Calculated properties

1. RbFePaO4 (space group Imma): hybrid DFT (HSE06) computed minimum direct band gap 3.59 eV, computed E$_{g}$^SOC 3.51 eV
2. monoclinic Y₄RuCl₄ (space group C2/c, no. 15): hybrid DFT (HSE06) computed minimum direct band gap 1.11 eV, computed E$_{g}$^SOC 1.06 eV
3. C$_{24}$H$_{36}$N$_{2}$O$_{4}$S$_{2}$ (space group P$\bar{1}$): hybrid DFT (HSE06) computed minimum direct band gap 4.76 eV, computed E$_{g}$^SOC 4.76 eV
4. K$_{2}$CuNbS$_{4}$ (space group Fddd): r2SCAN+rVV10 computed minimum direct band gap 2.41 eV
5. C$_{15}$H$_{12}$N$_{4}$ (space group P$\bar{1}$): hybrid DFT (HSE06) computed minimum direct band gap 4.52 eV, computed E$_{g}$^SOC 4.49 eV
6. Fr$_{4}$PoSe (space group P4/mmm): hybrid DFT (HSE06) computed minimum direct band gap 1.82 eV, computed E$_{g}$^SOC 1.41 eV, computed E$_{g}$^dir (with SOC) 1.41 eV
7. BaRuSbO$_{6}$ (space group P312): hybrid DFT (HSE06) computed minimum direct band gap 2.57 eV
8. K3Sr2PaO6 (space group C2/m): DFT (r2SCAN) computed minimum direct band gap 3.97 eV, computed E$_{g}$^SOC 3.66 eV
9. monoclinic KGa₂UCl₈ (space group P2/m, no. 10): hybrid DFT (HSE06) computed minimum direct band gap 1.58 eV
10. InGa$_{3}$O$_{6}$ (space group Cm): hybrid DFT (HSE06) computed minimum direct band gap 3.61 eV, computed E$_{g}$^SOC 3.35 eV [experimental value: (In0.25Ga0.75)2O3 (alloy): band gap 4.55 eV (film); In0.5Ga1.5O3 (alloy, monoclinic beta-Ga2O3 type (dominant), C2/m): band gap 4.55 eV (film)]
11. In$_{2}$AlF$_{5}$ (space group C2/c): r2SCAN+rVV10 computed minimum direct band gap 2.33 eV
12. Bi3InTe6 (space group R3m): r2SCAN+rVV10 computed minimum direct band gap 0.80 eV, computed E$_{g}$^SOC 0.00 eV